We ran GGA-PBEsol on W3Ti (P4/mmm, no. 123) and found that its lowest ω_opt(Γ) (< 0 if imaginary) is 140.8 cm-1, its isotropically averaged linear thermal expansion coefficient (TEC) at 300 K is 5.410 10⁻⁶/K, its thermodynamic Grüneisen parameter γ_th at 300 K is 1.695, its isobaric heat capacity at 300 K is 96.32 J/(mol K) and its entropy at 298.15 K is 127.12 J/(mol K).
We ran GGA-PBEsol on GaAlAsSb (P3m1, no. 156) and found that its lowest ω_opt(Γ) (< 0 if imaginary) is 47.73 cm-1, its isotropically averaged linear thermal expansion coefficient (TEC) at 300 K is 4.687 10⁻⁶/K, its CTE perpendicular to c at 300 K is 4.723 10⁻⁶/K, its linear thermal expansivity along c at 300 K is 4.615 10⁻⁶/K, its thermodynamic Grüneisen parameter γ_th at 300 K is 0.572 and its isobaric heat capacity at 300 K is 92.48 J/(mol K).
We ran PET-OMAD-S (machine-learned potential) on MgSiN2 (P3m1, no. 156) and found that its lowest ω_opt(Γ) (< 0 if imaginary) is 189.5 cm-1, its isotropically averaged linear thermal expansion coefficient (TEC) at 300 K is 4.225 10⁻⁶/K, its CTE perpendicular to c at 300 K is 3.601 10⁻⁶/K, its linear thermal expansivity along c at 300 K is 5.473 10⁻⁶/K, its thermodynamic Grüneisen parameter γ_th at 300 K is 0.817 and its isobaric heat capacity at 300 K is 63.96 J/(mol K). Measurements on MgSiN2 (Pna21) find a linear thermal expansion coefficient of 3.82 10⁻⁶/K (polycrystal, 300 K), a linear thermal expansion coefficient of 4 10⁻⁶/K (along c, 300 K, neutron powder diffraction) and a heat capacity of 61.72 J/(mol K) (polycrystal, 300 K, adiabatic calorimetry).
When Hf3Ga (Pm-3n, no. 223) is calculated with GGA-PBEsol, the lowest ω_opt(Γ) (< 0 if imaginary) is 89.40 cm-1, the isotropically averaged linear thermal expansion coefficient (TEC) at 300 K is 9.485 10⁻⁶/K, the thermodynamic Grüneisen parameter γ_th at 300 K is 1.616, the isobaric heat capacity at 300 K is 100.68 J/(mol K) and the entropy at 298.15 K is 166.80 J/(mol K).
When HgCdS2 (P3m1, no. 156) is calculated with GGA-PBEsol, the lowest ω_opt(Γ) (< 0 if imaginary) is 32.56 cm-1, the isotropically averaged linear thermal expansion coefficient (TEC) at 300 K is 3.173 10⁻⁶/K, the CTE perpendicular to c at 300 K is 2.532 10⁻⁶/K, the linear thermal expansivity along c at 300 K is 4.455 10⁻⁶/K, the thermodynamic Grüneisen parameter γ_th at 300 K is 0.375 and the isobaric heat capacity at 300 K is 93.36 J/(mol K).
When SrSnSSe (Pmm2, no. 25) is calculated with PET-OMAD-S (machine-learned potential), the lowest ω_opt(Γ) (< 0 if imaginary) is 19.51 cm-1, the isotropically averaged linear thermal expansion coefficient (TEC) at 300 K is 12.49 10⁻⁶/K, the thermodynamic Grüneisen parameter γ_th at 300 K is 1.108, the isobaric heat capacity at 300 K is 97.72 J/(mol K) and the entropy at 298.15 K is 166.00 J/(mol K).
We ran GGA-PBEsol on InCuHfSe3 (Cmcm, no. 63) and found that its lowest ω_opt(Γ) (< 0 if imaginary) is 31.28 cm-1, its isotropically averaged linear thermal expansion coefficient (TEC) at 300 K is 23.73 10⁻⁶/K, its thermodynamic Grüneisen parameter γ_th at 300 K is 1.584, its isobaric heat capacity at 300 K is 149.46 J/(mol K) and its entropy at 298.15 K is 255.36 J/(mol K).
When PtRuAl2 (Fm-3m, no. 225) is calculated with GGA-PBEsol, the lowest ω_opt(Γ) (< 0 if imaginary) is 176.3 cm-1, the isotropically averaged linear thermal expansion coefficient (TEC) at 300 K is 8.794 10⁻⁶/K, the thermodynamic Grüneisen parameter γ_th at 300 K is 2.092, the isobaric heat capacity at 300 K is 91.48 J/(mol K) and the entropy at 298.15 K is 107.76 J/(mol K).
We ran PET-OMAD-S (machine-learned potential) on MgZrGa2 (P4/mmm, no. 123) and found that its lowest ω_opt(Γ) (< 0 if imaginary) is 126.3 cm-1, its isotropically averaged linear thermal expansion coefficient (TEC) at 300 K is 24.98 10⁻⁶/K, its CTE perpendicular to c at 300 K is -14.93 10⁻⁶/K, its linear thermal expansivity along c at 300 K is 104.8 10⁻⁶/K, its thermodynamic Grüneisen parameter γ_th at 300 K is 2.557 and its isobaric heat capacity at 300 K is 99.48 J/(mol K).
When Ta2W (I4/mmm, no. 139) is calculated with PET-OMAD-S (machine-learned potential), the lowest ω_opt(Γ) (< 0 if imaginary) is 141.6 cm-1, the isotropically averaged linear thermal expansion coefficient (TEC) at 300 K is 6.367 10⁻⁶/K, the thermodynamic Grüneisen parameter γ_th at 300 K is 1.648, the isobaric heat capacity at 300 K is 72.90 J/(mol K) and the entropy at 298.15 K is 113.40 J/(mol K).
We ran GGA-PBEsol on PtAl4 (I4/mmm, no. 139) and found that its lowest ω_opt(Γ) (< 0 if imaginary) is 72.69 cm-1, its isotropically averaged linear thermal expansion coefficient (TEC) at 300 K is 16.28 10⁻⁶/K, its CTE perpendicular to c at 300 K is 16.52 10⁻⁶/K, its linear thermal expansivity along c at 300 K is 15.80 10⁻⁶/K, its thermodynamic Grüneisen parameter γ_th at 300 K is 2.193 and its isobaric heat capacity at 300 K is 119.05 J/(mol K).
When rutile-type MgH2 is calculated with GGA-PBEsol, the lowest ω_opt(Γ) (< 0 if imaginary) is 182.3 cm-1, the isobaric heat capacity at 300 K is 36.15 J/(mol K) and the entropy at 298.15 K is 32.70 J/(mol K). As measured, MgH2 (P42/mnm) has a heat capacity of 35.4 J/(mol K) (298.15 K, evaluated compilation) and a standard entropy of 31.09 J/(mol K) (298.15 K).
When Nb2MoSi6 (C222) is calculated with r2SCAN meta-GGA, the lowest ω_opt(Γ) (< 0 if imaginary) is 162.7 cm-1, the isotropically averaged linear thermal expansion coefficient (TEC) at 300 K is 7.055 10⁻⁶/K, the thermodynamic Grüneisen parameter γ_th at 300 K is 1.615, the isobaric heat capacity at 300 K is 196.20 J/(mol K) and the entropy at 298.15 K is 187.74 J/(mol K).
We ran GGA-PBEsol on MgSO4 (I41/amd, no. 141) and found that its lowest ω_opt(Γ) (< 0 if imaginary) is 99.03 cm-1, its isotropically averaged linear thermal expansion coefficient (TEC) at 300 K is 15.68 10⁻⁶/K, its CTE perpendicular to c at 300 K is 21.12 10⁻⁶/K, its linear thermal expansivity along c at 300 K is 4.802 10⁻⁶/K, its thermodynamic Grüneisen parameter γ_th at 300 K is 1.529 and its isobaric heat capacity at 300 K is 100.44 J/(mol K). Experiment gives MgSO4 (Cmcm) a linear thermal expansion coefficient of 12.5 10⁻⁶/K (300 K, neutron powder diffraction) and a linear thermal expansion coefficient of 24.3 10⁻⁶/K (along c, 300 K, neutron powder diffraction). Experiment gives MgSO4 (phase not stated) a heat capacity of 96.5 J/(mol K) (298 K).
We ran PET-OMAD-S (machine-learned potential) on IrPt (R-3m, no. 166) and found that its lowest ω_opt(Γ) (< 0 if imaginary) is 113.3 cm-1, its isotropically averaged linear thermal expansion coefficient (TEC) at 300 K is 5.276 10⁻⁶/K, its CTE perpendicular to c at 300 K is 4.464 10⁻⁶/K, its linear thermal expansivity along c at 300 K is 6.901 10⁻⁶/K, its thermodynamic Grüneisen parameter γ_th at 300 K is 1.689 and its isobaric heat capacity at 300 K is 48.50 J/(mol K).
When Ba2P (Fm-3m) is calculated with r2SCAN meta-GGA, the lowest ω_opt(Γ) (< 0 if imaginary) is 77.70 cm-1, the isotropically averaged linear thermal expansion coefficient (TEC) at 300 K is 13.76 10⁻⁶/K, the thermodynamic Grüneisen parameter γ_th at 300 K is 1.214, the isobaric heat capacity at 300 K is 75.42 J/(mol K) and the entropy at 298.15 K is 142.80 J/(mol K).
We ran r2SCAN meta-GGA on TiFeTe (F-43m, no. 216) and found that its lowest ω_opt(Γ) (< 0 if imaginary) is 235.1 cm-1, its isotropically averaged linear thermal expansion coefficient (TEC) at 300 K is 7.970 10⁻⁶/K, its thermodynamic Grüneisen parameter γ_th at 300 K is 1.669, its isobaric heat capacity at 300 K is 68.70 J/(mol K) and its entropy at 298.15 K is 79.98 J/(mol K).
When SnSi5 (P2/m, no. 10) is calculated with GGA-PBEsol, the lowest ω_opt(Γ) (< 0 if imaginary) is 59.22 cm-1, the isotropically averaged linear thermal expansion coefficient (TEC) at 300 K is 2.264 10⁻⁶/K, the thermodynamic Grüneisen parameter γ_th at 300 K is 0.351, the isobaric heat capacity at 300 K is 125.34 J/(mol K) and the entropy at 298.15 K is 144.18 J/(mol K).
When MgCu4In (F-43m, no. 216) is calculated with r2SCAN meta-GGA, the lowest ω_opt(Γ) (< 0 if imaginary) is 100.4 cm-1, the isotropically averaged linear thermal expansion coefficient (TEC) at 300 K is 16.48 10⁻⁶/K, the thermodynamic Grüneisen parameter γ_th at 300 K is 2.013, the isobaric heat capacity at 300 K is 147.96 J/(mol K) and the entropy at 298.15 K is 209.46 J/(mol K).
We ran PET-OMAD-S (machine-learned potential) on Y2Se3 (C2/m, no. 12) and found that its lowest ω_opt(Γ) (< 0 if imaginary) is 73.11 cm-1, its isotropically averaged linear thermal expansion coefficient (TEC) at 300 K is 11.22 10⁻⁶/K, its thermodynamic Grüneisen parameter γ_th at 300 K is 0.936, its isobaric heat capacity at 300 K is 121.05 J/(mol K) and its entropy at 298.15 K is 189.65 J/(mol K).
We ran r2SCAN meta-GGA on PdNiIn2 (Fm-3m, no. 225) and found that its lowest ω_opt(Γ) (< 0 if imaginary) is 96.57 cm-1, its isotropically averaged linear thermal expansion coefficient (TEC) at 300 K is 18.91 10⁻⁶/K, its thermodynamic Grüneisen parameter γ_th at 300 K is 3.084, its isobaric heat capacity at 300 K is 103.24 J/(mol K) and its entropy at 298.15 K is 172.20 J/(mol K).
When CaLaAgCu (F-43m, no. 216) is calculated with PET-OMAD-S (machine-learned potential), the lowest ω_opt(Γ) (< 0 if imaginary) is 70.78 cm-1, the isotropically averaged linear thermal expansion coefficient (TEC) at 300 K is 15.82 10⁻⁶/K, the thermodynamic Grüneisen parameter γ_th at 300 K is 1.420, the isobaric heat capacity at 300 K is 99.60 J/(mol K) and the entropy at 298.15 K is 183.96 J/(mol K).
We ran GGA-PBEsol on ScOF (Pnma, no. 62) and found that its lowest ω_opt(Γ) (< 0 if imaginary) is 124.8 cm-1, its isotropically averaged linear thermal expansion coefficient (TEC) at 300 K is 9.574 10⁻⁶/K, its thermodynamic Grüneisen parameter γ_th at 300 K is 1.377, its isobaric heat capacity at 300 K is 59.52 J/(mol K) and its entropy at 298.15 K is 51.87 J/(mol K).
We ran r2SCAN meta-GGA on Ca2BiI (R-3m, no. 166) and found that its lowest ω_opt(Γ) (< 0 if imaginary) is 42.31 cm-1, its isotropically averaged linear thermal expansion coefficient (TEC) at 300 K is 25.92 10⁻⁶/K, its CTE perpendicular to c at 300 K is 22.36 10⁻⁶/K, its linear thermal expansivity along c at 300 K is 33.03 10⁻⁶/K, its thermodynamic Grüneisen parameter γ_th at 300 K is 1.773 and its isobaric heat capacity at 300 K is 101.20 J/(mol K).